{"compound": "La4RhO7", "space_group": "C2/m", "method": "r2SCAN", "total magnetic moment per atom [μB/atom]": 0.08}
{"compound": "GeSi7O16", "space_group": "No. 71", "method": "strained cells' stresses (r2SCAN)", "longitudinal elastic stiffness given to AMSET [GPa]": 587}
{"compound": "BaPtGa4", "space_group": "No. 51", "method": "r2SCAN", "E_form [eV/atom]": -0.56}
{"compound": "CaCd4O5", "space_group": "No. 187", "method": "r2SCAN", "modulus of rigidity [GPa]": 27, "Young's modulus of elasticity [GPa]": 76}
{"compound": "(20-1)-oriented K2V2S5 surface", "space_group": "No. 15", "method": "r2SCAN+rVV10", "surface energy [J/m^2]": 0.30}
{"compound": "Sr2Ca2Bi2S", "space_group": "I4/mmm", "method": "AM05", "atomic volume [Å³/atom]": 33.3}
{"compound": "Ba2FeSe3", "space_group": "No. 62", "method": "r2SCAN+rVV10 shifted to the HSE06 gap", "a-axis refractive index at 589 nm": 2.42, "RI at 589 nm (along b)": 2.46, "n (E ∥ c, λ = 589 nm)": 2.54}
{"compound": "SrY2O4 (strontium yttrium oxide)", "space_group": "No. 227", "method": "HSE06", "computed smallest direct gap [eV]": 5.54, "computed band gap with SOC [eV]": 5.28, "expt.": "SrY2O4 (Pnma): band gap 6.1 eV (vacuum-ultraviolet reflectance)"}
{"compound": "Sr3BiRhO6", "space_group": "No. 167", "system": "at 300 K", "method": "r2SCAN", "third-order anharmonic force in classically sampled thermal configurations as a percent of the harmonic force": 15, "percentage contribution of four-phonon processes to the scattering of heat-carrying phonons": 4, "coherence contribution to lattice thermal conductivity in percent": 12}
{"compound": "Ba4CrSn3O12", "space_group": "No. 229", "method": "r2SCAN+U", "shortest Cr–O distance [Å]": 1.97, "shortest Sn–O distance [Å]": 2.04, "shortest Ba–O distance [Å]": 2.89}
{"compound": "TlGaAlI3", "space_group": "No. 11", "method": "r2SCAN+rVV10", "total magnetic moment per atom [μB/atom]": 0.00}
{"compound": "Ag7Zn2Ga3", "space_group": "No. 10", "method": "r2SCAN", "spectral width of the hyperbolic regime [eV]": 0.00, "mean interband ε″ (800–2500 nm)": 61}
{"compound": "non-crystalline GeAsSe (atomic ratio Ge:As:Se = 14:16:70)", "method": "r2SCAN+rVV10", "remark": "a learned potential made the glass", "harmonic specific heat at 500 K [kJ/(kg K)]": 0.316, "harmonic specific heat at 600 K [kJ/(kg K)]": 0.317}
{"compound": "RhBiP", "space_group": "No. 14", "method": "r2SCAN", "Rh 4d projected DOS at the Fermi level (states/eV per Rh atom)": 0.038, "Bi 6s projected DOS at the Fermi level (states/eV per Bi atom)": 0.006, "Bi 6p projected DOS at the Fermi level (states/eV per Bi atom)": 0.037, "P 3p projected DOS at the Fermi level (states/eV per P atom)": 0.040}
{"compound": "Sr2ZnBiAs", "space_group": "No. 36", "method": "PBEsol", "E_form [eV/atom]": -0.83}
{"compound": "Hf2CuGe4", "space_group": "Cmcm", "method": "r2SCAN + SOC", "remark": "The undoped crystal's own electrons and holes change the coefficient by 10 μV/K or more up to 10²¹ per cm³ at 300 K, up to 10²¹ at 600 K and up to 10²¹ at 900 K, and the second set's often at heavier doping and lower temperature too. Those values hang on the overlap, and on giving electrons and holes the same relaxation time", "intrinsic Seebeck coefficient along the a axis at room temperature [uV/K]": 8, "intrinsic Seebeck coefficient along the a axis at 600 K [uV/K]": 11, "intrinsic Seebeck coefficient along the a axis at 900 K [uV/K]": 13}
{"compound": "(110)-oriented TaPt2 surface", "space_group": "No. 71", "method": "r2SCAN", "work function φ [eV]": 4.96}
{"compound": "Li3CeSb2", "space_group": "P-3m1", "method": "r2SCAN", "band gap pressure coefficient [meV/GPa]": -89.5, "computed band gap volume deformation potential [eV]": 3.87, "computed change in the smallest direct energy gap per unit volumetric strain [eV]": 3.82, "d ln μ/d ln V of the magnetic moment μ": 0.17, "bulk modulus (K) [GPa]": 43.2}
{"compound": "RuGe4P4", "space_group": "P1", "method": "r2SCAN", "band gap pressure coefficient [meV/GPa]": 24.6, "computed band gap volume deformation potential [eV]": -2.77, "computed change in the smallest direct energy gap per unit volumetric strain [eV]": -4.49, "bulk modulus (K) [GPa]": 113}
{"compound": "SrZrGeO5", "space_group": "No. 15", "method": "r2SCAN", "electron DOS effective mass [mₑ]": 0.55, "Nc at room temperature [per cm³]": 1e+19, "E_CB2 − E_CB1 [eV]": 0.74, "mh [mₑ]": 1.1, "valence band DOS mass [mₑ]": 5.8, "hole effective density of states (Nv) at room temperature [per cm³]": 3.5e+20}
{"compound": "Ru2Ir3ZnAlSi3", "space_group": "C2/m", "method": "r2SCAN", "ρ [g/cc]": 12.31, "ΔE vs. competing phases [meV atom⁻¹]": 96, "atomisation energy per atom [eV/atom]": 5.89, "density of states at the Fermi level [per eV per atom]": 0.25}
{"compound": "In4NPAs2", "space_group": "No. 115", "method": "GFN1-xTB (tight binding)", "atomic volume [Å³/atom]": 24.2}
{"compound": "EuPdPt", "space_group": "No. 74", "method": "r2SCAN", "unscreened free-carrier plasma energy ħω_p [eV]": 3.32, "lowest principal unscreened plasma frequency [eV]": 2.87, "first (lowest) plasmon energy [eV]": 23.92, "plasmonic quality factor −ε1/ε2 at 633 nm": 0.02, "solar-weighted absorptance of an optically thick sample [%]": 42, "visible light transmission (VLT) through a 10 nm film [%]": 20}
{"compound": "Cs2KMnCl6", "space_group": "No. 139", "method": "r2SCAN+U+rVV10 shifted to the HSE06 gap", "computed onset energy in excess of the band gap Eg [eV]": 0.07, "lowest photon energy with direct absorption coefficient α_dir ≥ 10 μm⁻¹ [eV]": 2.88, "direct optical absorption coefficient α at λ = 589 nm [per μm]": 2.1, "ideal solar cell efficiency η (thickness L = 0.5 μm, direct absorption) [%]": 18.5}
{"compound": "MgTa2O4", "space_group": "No. 58", "method": "r2SCAN", "ρ [g/cc]": 9.63, "atomisation energy per atom [eV/atom]": 6.86}
{"compound": "Ti4Ni15Sb", "space_group": "P4/mmm", "method": "r2SCAN", "mean Bader atomic volume of titanium [Å3]": 8.8, "mean Bader atomic volume of nickel [Å3]": 12.1, "mean Bader atomic volume of antimony [Å3]": 16.1}
{"compound": "Cs4Ni3F10", "space_group": "Cmce", "method": "r2SCAN+U and HSE06", "highest polar LO phonon frequency [cm⁻¹]": 482}
{"compound": "RhPt2Ga8", "space_group": "No. 12", "method": "r2SCAN", "bulk elastic modulus [GPa]": 105}
{"compound": "KSmO2", "space_group": "No. 166", "method": "r2SCAN+rVV10", "ω_max(Γ) without LO-TO splitting [cm⁻¹]": 466, "wavenumber of the most intense infrared absorption band [cm⁻¹]": 237, "relative contribution of the strongest band to the total infrared intensity [%]": 78, "integrated molar absorption coefficient of the strongest IR line [km/mol per formula unit]": 2061, "volume-normalized sum of all IR mode intensities [km/mol per Å³]": 38.99}
{"compound": "SnP15", "space_group": "P-1", "method": "r2SCAN+rVV10", "second-order elastic constant C44 [GPa]": 14.4, "second-order elastic constant C55 [GPa]": 15.4, "second-order elastic constant C66 [GPa]": 16.4, "second-order elastic constant C14 [GPa]": -1.9, "second-order elastic constant C15 [GPa]": -5.3, "second-order elastic constant C16 [GPa]": 1.1}
{"compound": "(11-20)-oriented Ti2GeN surface", "space_group": "No. 166", "system": "9.0 Å film", "method": "vdW-DF2", "density of states N(E) averaged over approximately EF ± 0.2 eV [states/eV per atom]": 0.788}
{"compound": "Na6MnTe4", "space_group": "No. 186", "system": "at 300 K", "method": "r2SCAN+rVV10", "frequency ω at which the normalized cumulative κL of 100 nm grains reaches 50% [cm⁻¹]": 25, "frequency ω at which the normalized cumulative κL of 100 nm grains reaches 90% [cm⁻¹]": 65}